formula, space group, case, measured, method, net spin moment [μB per atom]
rhombohedral Co2NaTeO6, #146, -, -, r²SCAN+U, 0.30
Ac4CoCl5, Immm, -, -, r²SCAN+rVV10, 0.00
rhombohedral LuLiO2, #166, -, -, hybrid DFT (HSE06), 0.00
rhombohedral AgY4S2, #166, -, -, DFT (r2SCAN), 0.00
rhombohedral GaGe2As, #160, -, -, r²SCAN+rVV10, 0.00
tetragonal LaAsO4, #88, -, -, r²SCAN+rVV10, 0.00
monoclinic Pt2Ni3Co, #12, -, -, DFT (r2SCAN), 0.84
cubic MnZnCs2F6, #225, -, -, r²SCAN+U, 0.00
cubic GaCoFeNb, #216, -, -, DFT (r2SCAN), 0.00
monoclinic Ta5S8, #12, -, -, r²SCAN+rVV10, 0.00
tetragonal NiCs2Cl5, #107, -, -, vdW-DF2, 0.12
rhombohedral ZrLiS2, #160, -, -, DFT (r2SCAN), 0.00
L21 AlCo2Mn, -, -0.8% biaxial strain in the (001) plane, unstrained AlCo2Mn (Fm-3m): saturation moment per atom = 1 μB, DFT (PBEsol), 1.00
trigonal NiCo7Pt2, #156, at 20 GPa, -, r²SCAN-L, 1.29
trigonal Bi3Ba9N2, #164, -, -, r²SCAN+rVV10, 0.07
cubic GaCo2Fe, #225, +0.75% uniaxial strain along [111], unstrained GaCo2Fe (Fm-3m): saturation moment per atom = 1.26 μB, hybrid DFT (HSE06), 1.56
monoclinic NiCdCl4, #12, -, -, r²SCAN+U+rVV10, 0.00
cubic Al2Sr3F12, #230, -, -, DFT (r2SCAN), 0.00
PbMn2F6, P-31m, -, -, WC, 1.11
tetragonal PoO2, #131, -, -, DFT (r2SCAN), 0.00
antiperovskite AuK3O, -, -, -, DFT (r2SCAN), 0.00
monoclinic NbO2F, #9, -, -, r²SCAN+rVV10, 0.00
tetragonal CrK2H5, #123, -, -, WC, 0.00
trigonal In2Mg5S8, #164, -, -, r²SCAN+rVV10, 0.00
B2 FeRh, Pm-3m, -, "saturation moment per atom = 1.85 μB (CsCl-type, polycrystal, 52.0 at.% Rh; high-temperature ferromagnetic phase, extrapolated to 0 K, magnetization)", DFT (r2SCAN), 2.21
trigonal HgAgAsF6, #149, -, -, r²SCAN+rVV10, 0.00
rhombohedral ReSrF6, #166, -, -, AM05, 0.38
monoclinic AlRbS3, #9, -, -, DFT (r2SCAN), 0.00
orthorhombic TiCdLi2O4, #31, -, -, hybrid DFT (HSE06), 0.00
orthorhombic Zr2CuN3, #71, -, -, DFT (r2SCAN), 0.00
rhombohedral PuY3Cs3S8, #166, -, -, r²SCAN+rVV10, 0.27
orthorhombic Mo5TeO16, -, -, -, DFT (r2SCAN), 0.00